Crystal & Symmetry & System & Theory & Result & measured \\
\hline
YNiH3 & Cmcm & element: Ni & a learned potential, harmonic, on a structure that the potential relaxed and DFT didn't & ratio of the lowest phonon gap's upper edge to its lower (1 if there is no gap) by a learned potential 1.43; zero-point energy by a learned potential 130.8 meV per atom; vibrational entropy at 298 K by a learned potential 72.5 J/(mol K); mean frequency of Ni's vibrations by a learned potential 161 cm⁻¹; root-mean-square displacement of Ni along one axis at 298 K by a learned potential 0.084 Å & - \\
NaNbS2 & P63/mmc & - & PBEsol & entropy at 298.15 K 96.48 J/(mol K) & - \\
rocksalt HfC & No. 225 & - & PBEsol & mean linear thermal expansion coefficient at 300 K 5.264 10⁻⁶/K; mean Grüneisen parameter at 300 K 1.575; heat capacity at constant pressure at 300 K 37.92 J/(mol K); entropy at 298.15 K 39.16 J/(mol K) & linear thermal expansion coefficient 6.59 10⁻⁶/K (polycrystal, 298 to 885 K, interferometric dilatometry), heat capacity 36.2 J/(mol K) (ceramic), standard entropy 40.1 J/(mol K) (298 K) \\
BN & No. 216 & - & PBEsol & mean linear thermal expansion coefficient at 300 K 1.635 10⁻⁶/K; mean Grüneisen parameter at 300 K 0.830; heat capacity at constant pressure at 300 K 16.226 J/(mol K); entropy at 298.15 K 6.718 J/(mol K) & linear thermal expansion coefficient 3.5 10⁻⁶/K (zincblende, 273 to 673 K), heat capacity 16 J/(mol K) (at 300 K); BN (P63/mmc): standard entropy 15 J/(mol K) (298.15 K, evaluated compilation) \\
MgRhGe & No. 62 & element: Ge & a learned potential, harmonic, at constant volume, on a structure that the potential relaxed and DFT didn't & harmonic heat capacity at 298 K by a learned potential 69.6 J/(mol K) & - \\
rock-salt YS & Fm-3m & - & PBEsol & mean linear thermal expansion coefficient at 300 K 11.16 10⁻⁶/K; mean Grüneisen parameter at 300 K 1.853; heat capacity at constant pressure at 300 K 46.96 J/(mol K); entropy at 298.15 K 59.18 J/(mol K) & - \\
CaMg$_2$Bi$_2$ & No. 164 & - & PET-OMAD-S (machine-learned potential) & lowest optical phonon at the zone centre (negative if imaginary) 57.94 cm⁻¹; mean linear thermal expansion coefficient at 300 K 18.40 10⁻⁶/K; thermal expansion coefficient across the c axis at 300 K 14.06 10⁻⁶/K; thermal expansion coefficient along the c axis at 300 K 27.07 10⁻⁶/K; mean Grüneisen parameter at 300 K 1.458; heat capacity at constant pressure at 300 K 122.45 J/(mol K) & - \\
Li$_2$HfI$_6$ & No. 146 & - & PBEsol, harmonic & ratio of the lowest phonon gap's upper edge to its lower (1 if there is no gap) by PBEsol 1.3; zero-point energy by PBEsol 19.8 meV per atom; vibrational entropy at 298 K by PBEsol 424.8 J/(mol K); harmonic heat capacity at 298 K by PBEsol 217.8 J/(mol K) & - \\
RbOH & No. 36 & - & r2SCAN+rVV10, quasi-harmonic to first order, at constant pressure, with the electrons' part, if any & heat capacity at constant pressure at 300 K by r2SCAN 56.4 J/(mol K) & - \\
NdGd(BO$_3$)$_2$ & No. 11 & - & harmonic phonons (r2SCAN, with PBEsol's Born charges) & ratio of the lowest phonon gap's upper edge to its lower (1 if there is no gap) by r2SCAN 1.49; zero-point energy by r2SCAN 92.5 meV per atom; vibrational entropy at 298 K by r2SCAN 181 J/(mol K); harmonic heat capacity at 298 K by r2SCAN 165 J/(mol K) & - \\
PtBiSe & No. 198 & - & PBEsol & lowest optical phonon at the zone centre (negative if imaginary) 49.28 cm⁻¹; heat capacity at constant pressure at 300 K 74.28 J/(mol K); entropy at 298.15 K 127.86 J/(mol K) & - \\
Heusler HfCu$_2$Al & No. 225 & - & PBEsol & lowest optical phonon at the zone centre (negative if imaginary) 138.7 cm⁻¹; mean linear thermal expansion coefficient at 300 K 10.87 10⁻⁶/K; mean Grüneisen parameter at 300 K 1.757; heat capacity at constant pressure at 300 K 96.24 J/(mol K); entropy at 298.15 K 137.60 J/(mol K) & - \\